First-principles data

carbon in Fd-3m, +1.6% biaxial strain in the (001) plane
functional: GGA-PBEsol
remark: without LO-TO splitting
top zone-centre optical mode: 1284 1/cm
expt.: unstrained C (diamond, Fd-3m): highest zone-centre phonon 1332 cm⁻¹ (single crystal, Raman)

wurtzite ZnS in P63mc, +1.5% biaxial strain in the (0001) plane
functional: GGA-PBEsol
remark: without LO-TO splitting
top zone-centre optical mode: 334 1/cm
expt.: unstrained ZnS (F-43m): highest zone-centre phonon 277 cm⁻¹ (Raman scattering at room temperature)

GaCuS2 in P3m1
functional: GGA-PBEsol
remark: without LO-TO splitting
top zone-centre optical mode: 385 1/cm
expt.: GaCuS2 (chalcopyrite, I-42d): highest zone-centre phonon 372 cm⁻¹ (Raman spectroscopy)

LiNa2CuSe2 in P-6m2, +1% biaxial strain in the (0001) plane
functional: GGA-PBEsol
remark: without LO-TO splitting
top zone-centre optical mode: 445 1/cm

Ti2Fe in I4/mcm
functional: PET-OMAD-S (machine-learned potential)
remark: without LO-TO splitting
top zone-centre optical mode: 290 1/cm

Li2Mo2O7 in C2/m
functional: r2SCAN meta-GGA
remark: without LO-TO splitting
top zone-centre optical mode: 962 1/cm

BaPbSn2S6 in P4/mmm
functional: SevenNet-l3i5 (machine-learned potential)
remark: without LO-TO splitting
top zone-centre optical mode: 302 1/cm

CsHfIO6 in Imma
functional: r2SCAN+rVV10
remark: without LO-TO splitting
top zone-centre optical mode: 866 1/cm

WC-type niobium mononitride
functional: GGA-PBEsol
remark: without LO-TO splitting
top zone-centre optical mode: 547 1/cm

AlB2-type hafnium diboride
functional: GGA-PBE
remark: without LO-TO splitting
top zone-centre optical mode: 806 1/cm

PbSc2Se4 in Pnma
functional: r2SCAN+rVV10
remark: without LO-TO splitting
top zone-centre optical mode: 292 1/cm

hexagonal tantalum diboride, +3.6% shear strain between [1-100] and [0001]
functional: GGA-PBEsol
remark: without LO-TO splitting
top zone-centre optical mode: 816 1/cm